HSE06+D3(BJ) predicts that C<sub>34</sub>H<sub>42</sub>N<sub>6</sub>NiS<sub>4</sub> in P-1 has a theoretical energy band gap of 1.3 eV.
HSE06 predicts that the (11-20) facet of PbFrCO<sub>3</sub>F in P-6m2 (film 5.4 angstroms in thickness) has a theoretical energy band gap of 4.9 eV.
r2SCANh gives NbCuAg<sub>15</sub>P<sub>15</sub>N<sub>32</sub> in P1 a theoretical energy band gap of 2.7 eV.
HSE06 gives NaBaBiZrO6 in F-43m a theoretical energy band gap of 3.0 eV.
HSE06 predicts that VCa<sub>2</sub>AsO<sub>7</sub> in Cm (+1% [100] uniaxial strain) has a theoretical energy band gap of 5.3 eV.
MS1 predicts that ordered Ba<sub>0.5</sub>Sr<sub>0.5</sub> in Fd-3m has a theoretical energy band gap of 0.0 eV.
GGA-PBEsol gives ZnTe in P3m1 a theoretical energy band gap of 1.3 eV. When ZnTe (F-43m) is measured, the band gap is 2.26 eV (298 K).
HSE06 predicts that a random alloy of V1.5Al0.5O3 in C2/c has a theoretical energy band gap of 2.3 eV.
BEEF-vdW gives In6AlSb7 in R3m (+0.75% uniaxial strain along [1-100]) a theoretical energy band gap of 0.0 eV.
HSE06 gives V<sub>2</sub>TiTa<sub>3</sub>C<sub>6</sub> in P4mm a theoretical energy band gap of 0.0 eV.
HSE06 predicts that In<sub>2</sub>Pb<sub>3</sub>Br<sub>8</sub> in C2/m has a theoretical energy band gap of 2.8 eV.
HSE06 predicts that Rb2SrCu3F12 in C2/m has a theoretical energy band gap of 0.0 eV.
HSE06 gives Ag3PO4 in P-3m1 a theoretical energy band gap of 1.7 eV.
HSE06 gives Bi2MgSnO6 in P21/c a theoretical energy band gap of 4.0 eV.
HSE06 predicts that Ga<sub>3</sub>Sb<sub>3</sub>Te<sub>4</sub>Se<sub>2</sub> in P-1 has a theoretical energy band gap of 0.0 eV.
evGW0 gives silver aluminium telluride (AgAlTe<sub>2</sub>) in I-42d (structure relaxed with r2SCAN+rVV10) a theoretical energy band gap of 2.4 eV. When it is measured, the band gap is 2.35 eV (chalcopyrite).
HSE06 gives BeGa2O4 in R-3 a theoretical energy band gap of 5.0 eV.
HSE06 predicts that lanthanum(III) tungstate (La<sub>2</sub>W<sub>3</sub>O<sub>12</sub>) in C2/c has a theoretical energy band gap of 5.3 eV.
HSE06 predicts that TaAuAg<sub>2</sub>S<sub>4</sub> in Pmn2<sub>1</sub> has a theoretical energy band gap of 1.7 eV.
HSE06 predicts that WTl<sub>3</sub>F<sub>6</sub> in C2/m has a theoretical energy band gap of 1.4 eV.
HSE06 predicts that C<sub>18</sub>H<sub>14</sub>O in P-1 has a theoretical energy band gap of 2.6 eV.
HSE06 predicts that the (010) facet of Ga<sub>2</sub>InAs<sub>2</sub>Sb in Cm (film 6.3 angstroms in thickness) has a theoretical energy band gap of 0.8 eV.
r2SCAN+rVV10 predicts that Ca<sub>2</sub>SbSe in C2/m has a theoretical energy band gap of 0.0 eV.
r²SCAN gives L12 Pt3In in Pm-3m (-1.6% uniaxial strain along [110]) a theoretical energy band gap of 0.0 eV. As measured, unstrained Pt3In (Cu3Au type, Pm-3m) has a band gap of 0 eV (a metal, no gap).
HSE06 gives Na2InTi(PO4)3 in Cc a theoretical energy band gap of 4.1 eV.
HSE06 predicts that RaPb2BrF5 in P4/nmm has a theoretical energy band gap of 4.2 eV.
r²SCAN gives the (11-20) surface of 1T-PdSe2 in P-3m1 (3.8 Å film) a theoretical energy band gap of 0.0 eV. When bulk PdSe2 (layered pentagonal, Pbca) is measured, the band gap is 0.49 eV (300 K, photoconductor spectral response).
r2SCAN+U+rVV10 gives CsFeH<sub>3</sub>CP<sub>2</sub>O<sub>10</sub> in P2<sub>1</sub>/c a theoretical energy band gap of 3.0 eV.
GW (G0W0 from PBE) predicts that BiPbRb in P6<sub>3</sub>mc has a theoretical energy band gap of 0.3 eV.
GGA-PBEsol predicts that Mg<sub>3</sub>BeSe<sub>2</sub>Te<sub>2</sub> in Pmm2 has a theoretical energy band gap of 1.9 eV.
HSE06 predicts that Ga<sub>2</sub>OF<sub>4</sub> in P-1 has a theoretical energy band gap of 5.3 eV.
HISS+SOC predicts that RuIrCaGe<sub>2</sub> in I-4m2 has a theoretical energy band gap of 0.0 eV.